| Compound | Space group | System | Theory | Remark | Result | experiment |
|---|---|---|---|---|---|---|
| (100)-oriented FeB-type titanium monosilicide surface | Pnma | top layer Ti, then Si | DFT-r2SCAN | - | E$_{surf}$ 2.48 J/m^2 | - |
| BaLa$_{2}$Ge$_{2}$S$_{8}$ | Cc | - | r²SCAN+rVV10 and r²SCAN | signs depend on the cell's orientation | piezoelectric stress coefficient e$_{31}$ -0.13 C/m2; piezoelectric stress coefficient e$_{32}$ 0.12 C/m2; piezoelectric stress coefficient e$_{33}$ -0.05 C/m2; piezoelectric stress coefficient e$_{35}$ 0.14 C/m2 | - |
| Y4ZnGa3 | Imm2 | - | DFT-r2SCAN | - | formation energy from the elements -0.66 eV atom⁻¹ | - |
| C$_{17}$H$_{17}$ClN$_{2}$O | P-1 | - | r²SCAN+rVV10 | - | conduction-band effective mass 9.50 m₀ | - |
| L21 ZrCu$_{2}$In | - | at 6 GPa | DFT-PBEsol | - | mean atomic volume 15.3 A^3/atom | ZrCu2In (Fm-3m) at ambient pressure: volume 16.15 Å³/atom (diffraction) |
| KO3 | P21 | - | MACE-MPA-0 (machine-learned potential) | doubtful: it relaxed to a cell whose proportions differ from the given one's by over 8% | lowest ω$_{opt}$(Γ) (< 0 if imaginary) 50.21 cm^-1 | - |
| ordered W$_{0.5}$Mo$_{0.5}$Pd$_{2}$ | P4/mmm | - | DFT (LDA) | doubtful: it includes the strain energy of another functional's geometry | formation energy from the elements -0.12 eV atom⁻¹ | - |
| CuSeS | Pmn21 | - | DFT-r2SCAN | - | real dielectric function ε$_{1}$(633 nm) 1.5; imaginary relative permittivity (2nk) at 633 nm 2.7 | - |
| CsRbSrCaAs$_{2}$ | Pmm2 | - | DFT-PBEsol | doubtful | ε$_{∞}$ (isotropic average) 6.218; zero-frequency electronic refractive index (directional average) 2.494 | - |
| tetragonal CrB | I41/amd | - | DFT-r2SCAN | - | a-axis CTE at 300 K 7.9 ppm/°C; coefficient of linear thermal expansion (CLTE) parallel to b at 300 K 7.9 ppm/°C; linear thermal expansion coefficient along the c axis at 300 K 4.2 ppm/°C | CrB (Cmcm): linear thermal expansion coefficient 12.3 10⁻⁶/K (300 to 1300 K) |
| Y$_{6}$IrCu$_{2}$ | Immm | - | DFT-r2SCAN | - | worst-axis ρ$_{0λ}$ 45.5 ×10⁻¹⁶ Ω m² | - |
| Pnma CaTiO3(100) on P21/c SrNb2O6(010), fit 2 | - | - | r²SCAN+rVV10 | - | work of separation (WoS) 1.86 J/m^2; shortest nearest-neighbor distance across the interface 1.87 Å; interfacial dipole 0.244 eV | - |
| tetragonal strontium magnesium tungstate | - | V$_{\mathrm{W}}$ defect | DFT-HSE06 | - | E(3+/4+) - E$_{VBM}$ 0.50 eV; E$_{CBM}$ - E(3+/4+) 3.95 eV; E$_{CBM}$ - E(2+/3+) 3.02 eV | - |
| amorphous Si76H24 at 2.129 g/cm³ | - | - | r²SCAN+rVV10 | a learned potential made the glass | Cahill minimum lattice thermal conductivity at 300 K 1.1 W/m·K; Cahill–Pohl κ$_{min}$(T → ∞) 1.3 W/m·K; longitudinal acoustic velocity 7.09 km/s; v$_{T}$ 4.10 km/s | - |
| MoO(HSO$_{4}$)(SO$_{4}$) | P2$_{1}$/c | - | r²SCAN+U+rVV10 | - | slope of E$_{g}$ versus pressure 8.4 meV/GPa; calculated band gap volume deformation potential -0.31 eV; calculated change in the smallest direct energy gap per unit volumetric strain -0.19 eV; logarithmic volume derivative of the magnetic moment 0.08; modulus of hydrostatic compression 37.4 GPa | - |
| Sb$_{2}$AsP | Cm | - | r²SCAN+rVV10 | - | Sb 5s electron count per atom (filled states) 1.8; occupied Sb 5s band center relative to the valence band maximum -9.11 eV; Sb 5p electron count per atom (filled states) 2.9; occupied Sb 5p band center relative to the valence band maximum -3.69 eV; As 4s electron count per atom (filled states) 1.8; occupied As 4s band center relative to the valence band maximum -10.83 eV | - |